| formula | space group | case | method | remark | result | observed |
|---|---|---|---|---|---|---|
| cubic Ba₃SrO₄ | Pm-3m, no. 221 | - | r2SCANh | - | computed smallest direct gap 3.25 eV; computed band gap including spin-orbit coupling 3.15 eV; ρ 5.77 g/cm^3; decomposition energy ΔE_d (compound minus competing phases) 36 meV/atom | - |
| cubic FeCo₃ | Fm-3m, no. 225 | - | DFT (r2SCAN) | - | computed band gap 0.00 eV | - |
| Nb3Sb | Pm-3n | at 4 GPa | DFT (LDA) | - | V/N 17.3 Å³/atom | Nb3Sb (Pm-3n) at ambient pressure: volume 18.24 Å³/atom (diffraction) |
| amorphous SiC:H (22 at.% Si, 57 at.% C and 21 at.% H, density 2.175 g/cm³) | - | - | r2SCAN+rVV10 | a learned potential made the glass | phonon heat capacity C_v(100 K) in the harmonic approximation 0.214 J g⁻¹ K⁻¹; phonon heat capacity C_v(150 K) in the harmonic approximation 0.389 J g⁻¹ K⁻¹; phonon heat capacity C_v(200 K) in the harmonic approximation 0.557 J g⁻¹ K⁻¹; phonon heat capacity C_v(250 K) in the harmonic approximation 0.710 J g⁻¹ K⁻¹; phonon heat capacity C_v(300 K) in the harmonic approximation 0.846 J g⁻¹ K⁻¹; phonon heat capacity C_v(400 K) in the harmonic approximation 1.07 J g⁻¹ K⁻¹ | - |
| orthorhombic KNbO₃ | Amm2, no. 38 | Ge substituting for Nb (GeNb), 1 out of 8 | r2SCAN+D3(BJ) | - | maximum local spin moment 0.144 Bohr magnetons | - |
| Ge in place of Si at the interface of C49-TiSi2(010) on Si(001) | - | 1.69×10¹⁴ per cm² | DFT (r2SCAN) | the contact is strongly strained; an idealized interface; this method failed its lab check | dopant segregation energy (interface minus Si bulk) -0.15 eV; E_interface − E_bulk(C49-TiSi₂) of the dopant -0.49 eV; redistribution energy of the dopant from bulk Si into bulk C49-TiSi₂ 0.35 eV | - |
| orthorhombic ZrTaZn | Imma, no. 74 | - | DFT (PBEsol) | - | isotropic aggregate V_P 4.605 km/s; aggregate shear-wave velocity V_S 2.445 km/s; Debye temperature from elastic constants 309.7 K | - |
| cubic Pd₆PtAg | Fm-3m, no. 225 | - | DFT (r2SCAN) | - | spin polarization at the Fermi level -14 % | - |
| tetragonal MgTaOs₂ | P4/mmm, no. 123 | - | hybrid DFT (HSE06) | - | V/N 15.3 Å³/atom | - |
| monoclinic AuInS | P2₁/c, no. 14 | absolute temperature 600 K | DFT (r2SCAN) | - | grain-interior phonon thermal conductivity parallel to a at 100 nm grain size 3.0 W m-1 K-1; b-axis κ_ph within one 100 nm crystallite 2.8 W m-1 K-1; c-axis lattice thermal conductivity of a single 100 nm grain 1.2 W m-1 K-1 | - |
| orthorhombic Mg₃Zn₂In | Cmmm, no. 65 | - | DFT (r2SCAN) | - | ρλ product along the least favorable axis 8.96 ×10⁻¹⁶ Ω m² | - |
| orthorhombic ThWB₄ | Cmmm, no. 65 | - | DFT (r2SCAN) | - | unscreened free-electron (Drude) plasma energy 3.09 eV; smallest principal Drude plasma energy ħω_p 2.35 eV; lowest plasmon energy 18.04 eV; solar absorptivity of the opaque material 52 %; light transmittance τ_v of a 10 nm layer 28 %; spectral width of the hyperbolic regime 0.00 eV | - |
| monoclinic CuMoO₃ | C2/c, no. 15 | - | r2SCAN+U | - | compression modulus 205 GPa | - |
| cubic VPd₃ | Pm-3m, no. 221 | - | DFT (r2SCAN) | - | averaged V self-IFC 89 N/m; averaged Pd self-IFC 140 N/m | - |
| Bi2S3 | C2/m | - | r2SCAN+rVV10 and r2SCAN | - | Fröhlich α (electrons) 1.14; polaronic binding energy of a conduction electron 29 meV; conduction-band polaron mass 0.47 m₀; effective longitudinal optical phonon frequency 26 meV | - |
| monoclinic La₈IrAg₂ | C2/m, no. 12 | - | DFT (r2SCAN) | - | avg. Bader charge (La) 0.75 e; avg. Bader charge (Ir) -2.48 e; avg. Bader charge (Ag) -1.75 e | - |
| tetragonal HfCuSiAs | P4/nmm, no. 129 | - | DFT (r2SCAN) | - | modulus of rigidity (G) 81 GPa; Young's modulus E 203 GPa | - |
| La3BeAlS7 | P63 | at 300 K | DFT (r2SCAN) | - | frequency ω at which the normalized cumulative κ_L of 100 nm grains reaches 50% 44 cm⁻¹; frequency ω at which the normalized cumulative κ_L of 100 nm grains reaches 90% 210 cm⁻¹ | - |
| La2CuO4 | Cmce | - | DFT (r2SCAN) | - | lowest zone-center optical phonon frequency (negative if imaginary) 71.06 cm⁻¹ | - |
| rhombohedral CdI₂ | R-3m, no. 166 | - | r2SCAN+rVV10 shifted to the HSE06 gap | - | long-wavelength refractive index 2.23; ε_∞ 4.99; refractive index at a wavelength of 589 nm 2.34; birefringence Δn at long wavelengths 0.028; double refraction for 589 nm light 0.029; reciprocal dispersive power 15 | CdI2 (phase not stated): refractive index 2.7 (at 600 nm), electronic permittivity 4.3 (along c, infrared reflectivity), size of the birefringence 0.3 (single crystal, at 400 nm, approximate, uniaxial negative, near absorption threshold) |
| SrMnRuAs2 | I-4m2 | - | DFT (r2SCAN) | - | occupation n_3d per Mn atom 5.7; E_F-referenced center of mass of the occupied Mn 3d partial DOS -2.99 eV; occupation n_4d per Ru atom 7.5; E_F-referenced center of mass of the occupied Ru 4d partial DOS -2.62 eV; occupation n_4s per As atom 1.7; E_F-referenced center of mass of the occupied As 4s partial DOS -11.75 eV | - |
| tetragonal SrClBr | P4/nmm, no. 129 | - | AFQMC | - | energy of cohesion 4.147 eV per atom | - |
| BaMgPt2In | I-4m2 | - | DFT (r2SCAN) | - | V_zz(Ba) 9.16 ×10²¹ V/m²; Ba-site field-gradient asymmetry parameter 0.00; size of the Ba NMR quadrupolar coupling C_Q 52.3 MHz; highest ν_NQR(Ba) 26.1 MHz; V_zz(Mg) 0.50 ×10²¹ V/m²; Mg-site field-gradient asymmetry parameter 0.00 | - |
| monoclinic Rb₂CaCeS₄ | P2/m, no. 10 | - | r2SCAN+rVV10 | - | energy separation ΔE to the next valence band 0.15 eV | - |
| HfO₂(001) (Pbca) on tetragonal HgI₂(001) | - | - | r2SCAN+rVV10 | - | interface separation energy 0.32 J/m²; d_min (film–substrate) 2.88 angstrom; dipole potential step across the interface 0.94 eV | - |
| tetragonal ZrPd₁₄Au | P4/mmm, no. 123 | - | DFT (r2SCAN) | - | Im ε_inter at ħω = 0.5 eV 102; Im ε_inter at ħω = 0.75 eV 67; Im ε_inter at ħω = 1 eV 50; Im ε_inter at ħω = 1.25 eV 43; Im ε_inter at ħω = 1.5 eV 30; Im ε_inter at ħω = 2 eV 19 | - |
| cubic BaSrAgZn | F-43m, no. 216 | - | DFT (r2SCAN) | - | ratio of absorption cross-section to particle volume for a small sphere suspended in water at wavelengths of 400 to 700 nm 31 μm²/μm³; ratio of absorption cross-section to particle volume for a small sphere suspended in water at wavelengths of 700 to 1350 nm 11 μm²/μm³ | - |
| orthorhombic Sc₃ZrPt₂ | Pmc2₁, no. 26 | - | DFT (r2SCAN) | - | unscreened free-electron (Drude) plasma energy 2.39 eV; smallest principal Drude plasma energy ħω_p 2.18 eV; lowest plasmon energy 13.51 eV; solar absorptivity of the opaque material 49 %; light transmittance τ_v of a 10 nm layer 28 %; spectral width of the hyperbolic regime 0.00 eV | - |
| Ti3CrIn2C2 | P3m1 | - | DFT (r2SCAN) | - | mean-field critical temperature 822 K; Weiss temperature 822 K | - |
| In(101)–Si₂N₂O(110) interface | - | - | r2SCAN+rVV10 | this method failed its lab check | work of interfacial separation per unit area 1.10 J/m²; work of adhesion W_ad (at most 2γ_metal) 1.03 J/m²; contact angle θ 0 ° | - |
| tetragonal Ca₂Zn₄In₃Ga | P-4m2, no. 115 | - | DFT (r2SCAN) | - | average atomic basin volume of calcium from Bader analysis 15.4 Å3; average atomic basin volume of zinc from Bader analysis 20.3 Å3; average atomic basin volume of indium from Bader analysis 27.3 Å3; average atomic basin volume of gallium from Bader analysis 22.2 Å3 | - |
| AuCu | Pm-3m | -1.2% biaxial strain in the (001) plane | hybrid DFT (HSE06) | - | DOS near E_F (about ±0.2 eV) 0.231 states/eV per atom; mean Fermi velocity ⟨v_F⟩ 15.46 10⁵ m/s | - |